{"formula": "Fe2CoAuN", "sg": "No. 123", "xc": "DFT (r2SCAN)", "logarithmic derivative of the magnetic moment with respect to volume": 0.57, "B [GPa]": 194}
{"formula": "CaScBi", "sg": "No. 129", "xc": "r2SCAN+rVV10", "logarithmic derivative of the magnetic moment with respect to volume": 1.16, "B [GPa]": 47.2}
{"formula": "Gd2Zr2O7", "sg": "C2/m", "xc": "DFT (r2SCAN)", "logarithmic derivative of the magnetic moment with respect to volume": 0.01, "B [GPa]": 88.6, "lab value": "Gd2Zr2O7 (Fd-3m): bulk modulus = 174 GPa (ultrasonic pulse-echo)"}
{"formula": "Ba3Ti4O9", "sg": "No. 5", "xc": "r2SCAN+U", "logarithmic derivative of the magnetic moment with respect to volume": 0.37, "B [GPa]": 132}
{"formula": "Sc3ZrO", "sg": "No. 123", "xc": "DFT (r2SCAN)", "logarithmic derivative of the magnetic moment with respect to volume": 1.57, "B [GPa]": 83.4}
{"formula": "YMnIrGe2", "sg": "No. 119", "xc": "DFT (r2SCAN)", "logarithmic derivative of the magnetic moment with respect to volume": 0.66, "B [GPa]": 131}